{"compound": "VTi3C3N", "space_group": "R3m, rhombohedral", "method": "DFT-PBEsol", "lowest zone-centre optic mode frequency (negative when imaginary) [cm-1]": 164.8, "ab-plane electron-phonon resistivity at 300 K [micro-ohm cm]": 28.36, "300 K lattice-scattering resistivity along c [micro-ohm cm]": 28.00, "electron-phonon coupling strength λ": 0.491, "electronic MFP λe (T = 300 K) [nm]": 4.845}
{"compound": "HgKCsS2", "space_group": "Cmme, orthorhombic", "method": "r2SCAN+rVV10", "closest Hg–S contact distance [Å]": 2.33, "closest K–S contact distance [Å]": 3.08, "closest Cs–S contact distance [Å]": 3.55}
{"compound": "GePO4F", "space_group": "Pnma, orthorhombic", "system": "holes in the valence band", "method": "HSE06+SOC", "S (600 K, doping 1e+18 cm⁻³) [uV/K]": 795, "S (600 K, doping 1e+19 cm⁻³) [uV/K]": 596, "S (600 K, doping 1e+20 cm⁻³) [uV/K]": 398, "S (600 K, doping 1e+21 cm⁻³) [uV/K]": 199}
{"compound": "Zn2TeS", "space_group": "R3m, rhombohedral", "method": "r2SCAN+rVV10", "largest principal value of the r2SCAN BTE lattice thermal conductivity tensor at 300 K [W/(m·K)]": 10.82}
{"compound": "Rb4ZrO4", "space_group": "P-1", "method": "DFT (r2SCAN)", "mean atomic volume [Å3/atom]": 23.0}
{"compound": "Au5NiMg6", "space_group": "Cmmm, orthorhombic", "method": "DFT (r2SCAN)", "interband contribution to ε2 at 3 eV": 4.2, "interband contribution to ε2 at 5 eV": 2.6}
{"compound": "In3AgSc12", "space_group": "P4/mmm, tetragonal", "method": "DFT (r2SCAN)", "Sc 3d partial density of states at the Fermi level per eV per Sc atom": 0.90, "Ag 4d partial density of states at the Fermi level per eV per Ag atom": 0.079, "In 5s partial density of states at the Fermi level per eV per In atom": 0.006, "In 5p partial density of states at the Fermi level per eV per In atom": 0.17}
{"compound": "(NH4)2Mg3(HPO4)4·8H2O", "space_group": "P-1, triclinic", "method": "r2SCAN+rVV10", "mean Bader atomic volume of nitrogen [Å³]": 15.8, "mean Bader atomic volume of hydrogen [Å³]": 1.8, "mean Bader atomic volume of magnesium [Å³]": 4.6, "mean Bader atomic volume of phosphorus [Å³]": 2.9, "mean Bader atomic volume of oxygen [Å³]": 16.5}
{"compound": "melt-quenched amorphous Sb34Ge5Se56S5", "method": "r2SCAN+rVV10", "remark": "a learned potential made the glass", "harmonic cV at 500 K [J/(g K)]": 0.270, "harmonic cV at 600 K [J/(g K)]": 0.272}
{"compound": "HgAgAsS3", "space_group": "Cc, monoclinic", "method": "DFT (r2SCAN)", "remark": "signs depend on the cell's orientation", "EO coefficient r23 [pm/V]": -2.96, "EO coefficient r31 [pm/V]": -2.42, "EO coefficient r33 [pm/V]": 2.30, "EO coefficient r42 [pm/V]": -0.95}
{"compound": "SrMoO4 (strontium molybdate)", "space_group": "P2_1/c, monoclinic", "system": "300 K", "method": "DFT (r2SCAN)", "κ_lat [W/(m·K)]": 0.98, "lattice thermal conductivity κ_pure of isotopically pure material [W/(m·K)]": 0.98, "polycrystalline lattice thermal conductivity (100 nm grain size) [W/(m·K)]": 0.94, "lattice thermal diffusivity [mm²/s]": 0.48, "ρc_v [MJ/(m³ K)]": 2.05, "mode-heat-capacity-weighted average anharmonic linewidth as a percentage of frequency": 6.9, "experiment": "SrMoO4 (I41/a): thermal conductivity = 4.2 W/(m K) (in the basal plane, 300 K)"}
{"compound": "Al5NiCoTi4", "space_group": "Pm, monoclinic", "system": "(010) plane strained biaxially by -3%", "method": "CHGNet 0.3.0 (machine-learned potential)", "ΔE vs. the undeformed cell [meV/atom]": 9.772, "mean in-plane stress (negative in compression) [GPa]": -2.959}
{"compound": "ScAuBa2O6", "space_group": "Fm-3m, cubic", "method": "DFT (r2SCAN)", "Ba root mean square displacement (1D RMSD) at 0 K [Å]": 0.034, "Au root mean square displacement (1D RMSD) at 0 K [Å]": 0.024, "Sc root mean square displacement (1D RMSD) at 0 K [Å]": 0.040, "O root mean square displacement (1D RMSD) at 0 K [Å]": 0.059}
{"compound": "Zn4NbTi", "space_group": "F-43m, cubic", "system": "neutral Ti_Nb, periodic cell with 24 atoms", "method": "hybrid DFT (HSE06)", "density of states within about 0.4 eV of the Fermi energy [states/eV per atom]": 0.761}
{"compound": "Co2V3WP6O24", "space_group": "P1, triclinic", "method": "hybrid DFT (HSE06)", "maximum absolute local magnetic moment on Co (atomic-sphere integration) [μB]": 2.69, "maximum absolute local magnetic moment on V (atomic-sphere integration) [μB]": 1.53, "maximum absolute local magnetic moment on W (atomic-sphere integration) [μB]": 0.43}
{"compound": "CoBr2·4H2O", "space_group": "P2_1/c, monoclinic", "method": "r2SCAN+U+rVV10", "n(Br 4p) per atom summed over filled states": 5.6, "centre of gravity of the occupied Br 4p states with respect to the top of the valence band [eV]": -1.05}
{"compound": "Be2Ge2SbP3", "space_group": "C2, monoclinic", "method": "DFT (r2SCAN)", "mean atomic volume [Å3/atom]": 19.3}
{"compound": "SnCdNa2O4", "space_group": "I-4, tetragonal", "method": "DFT (r2SCAN)", "ΔEf [eV atom⁻¹]": -1.60}
{"compound": "ZnGdPO", "space_group": "R-3m, rhombohedral", "method": "DFT (r2SCAN)", "electron effective mass mn* (density of states) [mₑ]": 0.82, "effective conduction band density of states (300 K) [per cm³]": 1.9e+19, "energy difference from the first conduction band to the next with the same spin [eV]": 0.29, "mh* [mₑ]": 0.55, "m*_DOS,h [mₑ]": 1.4, "effective density of states in the valence band at 300 K [per cm³]": 4e+19}
{"compound": "alpha-Zr2N2S", "system": "conduction electrons", "method": "HSE06+SOC", "maximum S²σ/τ at 300 K [×10¹⁰ W/(m K² s)]": 5.9, "maximum S²σ/τ at 600 K [×10¹⁰ W/(m K² s)]": 17, "maximum S²σ/τ at 900 K [×10¹⁰ W/(m K² s)]": 30}
{"compound": "Cs3Hg2MnCl9", "space_group": "R-3m", "method": "r2SCAN+U+rVV10 shifted to the HSE06 gap", "calculated absorption onset energy minus bandgap [eV]": 0.38, "photon energy at which the direct absorption coefficient reaches 10 μm⁻¹ [eV]": 3.96, "optical absorption coefficient for vertical transitions at a wavelength of 589 nm [per μm]": 0.00, "ideal solar cell efficiency for a 0.5 μm thick absorber with direct absorption only [%]": 8.9}
{"compound": "NiAuCu2", "space_group": "R3m", "method": "EAM (force field)", "incompressibility [GPa]": 128}
{"compound": "TmNaRb2Cl6", "space_group": "Fm-3m, cubic", "method": "r2SCAN+rVV10", "closest Tm–Cl contact distance [Å]": 2.57, "closest Na–Cl contact distance [Å]": 2.66, "closest Rb–Cl contact distance [Å]": 3.70}
{"compound": "WPd12", "space_group": "Im-3", "method": "DFT (r2SCAN)", "ħω_p (intraband, unscreened) [eV]": 2.33, "energy of the lowest-lying plasmon [eV]": 9.47, "−ε′/ε″ (633 nm)": 0.07, "solar absorptance of an opaque sample [%]": 37, "visible light transmission (VLT) through a 10 nm film [%]": 17, "mean imaginary part of the interband dielectric function from 800 to 2500 nm": 51}
{"compound": "TlSnCl3 (thallium tin trichloride)", "space_group": "Cmcm, orthorhombic", "method": "r2SCAN+rVV10", "electron effective mass mn* (density of states) [mₑ]": 0.61, "effective conduction band density of states (300 K) [per cm³]": 1.2e+19, "spacing of the two lowest CBs [eV]": 0.41, "mh* [mₑ]": 0.65, "m*_DOS,h [mₑ]": 1.2, "effective density of states in the valence band at 300 K [per cm³]": 3.1e+19}
{"compound": "InTe (indium monotelluride)", "space_group": "Fm-3m, cubic", "method": "TPSS", "density of states within about 0.4 eV of the Fermi energy [states/eV per atom]": 0.425}
{"compound": "LuCu6O8", "space_group": "Fm-3m", "method": "DFT-PBEsol", "mean atomic volume [Å3/atom]": 12.8}
{"compound": "SnBe2As5", "space_group": "P2/m, monoclinic", "system": "temperature: 300", "method": "Boltzmann equation in PET-MAD, on a structure that the potential relaxed and DFT didn't", "orientationally averaged κph at T = 300 K from the BTE with MLIP force constants [W/(m·K)]": 15.57, "largest eigenvalue of the κl tensor at 300 K (MLIP + BTE) [W/(m·K)]": 29.94, "lattice thermal conductivity along the least conductive direction at 300 K (BTE, machine-learned potential) [W/(m·K)]": 6.05, "lattice thermal conductivity anisotropy ratio κ_max/κ_min at 300 K (BTE, machine-learned potential)": 4.95, "directionally averaged lattice thermal conductivity κL of the isotopically pure crystal at 300 K from the phonon BTE with an ML potential [W/(m·K)]": 15.90, "mean relative phonon linewidth at 300 K (BTE, machine-learning potential) [%]": 0.50}
{"compound": "Ga6YCa2", "space_group": "P6/mmm, hexagonal", "method": "DFT (r2SCAN)", "ΔEf [eV atom⁻¹]": -0.64}
{"compound": "ScMgCu10", "space_group": "Pmmm", "method": "DFT (r2SCAN)", "mean atomic volume [Å3/atom]": 13.6}
{"compound": "ZnMnSiO4", "space_group": "Cmcm", "method": "hybrid DFT (HSE06)", "maximum absolute local magnetic moment on Mn (atomic-sphere integration) [μB]": 4.28}
{"compound": "OsCs2OCl5", "space_group": "I4mm, tetragonal", "method": "hybrid DFT (HSE06)", "calculated band gap [eV]": 1.93}